{"formula": "A15 V3Ga", "sg": "Pm-3n", "xc": "DFT-HSE06", "E_form [eV atom⁻¹]": -0.22}
{"formula": "trigonal ordered NaNbSe1.5S0.5", "sg": "P3m1, trigonal", "xc": "DFT (LDA)", "E_form [eV atom⁻¹]": -1.21}
{"formula": "tetragonal Zr4MgC5", "sg": "I4/m, tetragonal", "xc": "DFT-r2SCAN", "E_form [eV atom⁻¹]": -0.53}
{"formula": "4H-zinc sulfide", "sg": "P63mc, hexagonal", "lab value": "ZnS (sphalerite, F-43m): formation enthalpy = -206 kJ/mol (298 K)", "xc": "DFT-r2SCAN", "E_form [eV atom⁻¹]": -0.98}
{"formula": "MnSn4TeSe4", "sg": "I4/m", "xc": "DFT-r2SCAN", "E_form [eV atom⁻¹]": -0.44}
{"formula": "lanthanum zirconate pyrochlore", "lab value": "formation enthalpy = -4102 kJ/mol, or -3.865 eV/atom (powder, 298 K, high-temperature oxide melt drop solution calorimetry)", "xc": "r2SCANh", "E_form [eV atom⁻¹]": -3.84}
{"formula": "tetragonal Ti2Si", "sg": "I4/mcm, tetragonal", "xc": "DFT-r2SCAN", "E_form [eV atom⁻¹]": -0.71}
{"formula": "CaYAu2Sn2", "sg": "P-3m1", "xc": "rev-vdW-DF2", "E_form [eV atom⁻¹]": -0.70}
{"formula": "tetragonal VSr3O5", "sg": "P4212, tetragonal", "xc": "DFT-r2SCAN", "E_form [eV atom⁻¹]": -2.99}
{"formula": "tetragonal AlTi4Sb2", "sg": "I4/mcm, tetragonal", "xc": "DFT-r2SCAN", "E_form [eV atom⁻¹]": -0.51}
{"formula": "monoclinic Ba6Si", "sg": "P21/c, monoclinic", "xc": "DFT-r2SCAN", "E_form [eV atom⁻¹]": -0.17}
{"formula": "orthorhombic Al3RbP6O20", "sg": "C2221, orthorhombic", "xc": "DFT-r2SCAN", "E_form [eV atom⁻¹]": -2.68}